First-principles data

Crystal; Space group; Theory; Remark; Volume [Å³ per atom]; observed
B2 MgPd; -; r2SCAN meta-GGA; -; 15.7; volume = 15.78 Å³/atom (diffraction)
Au2Al; No. 194; HSE06 hybrid DFT; doubtful: it relaxed to a cell whose proportions differ from the given one's by over 8%; 17.0; -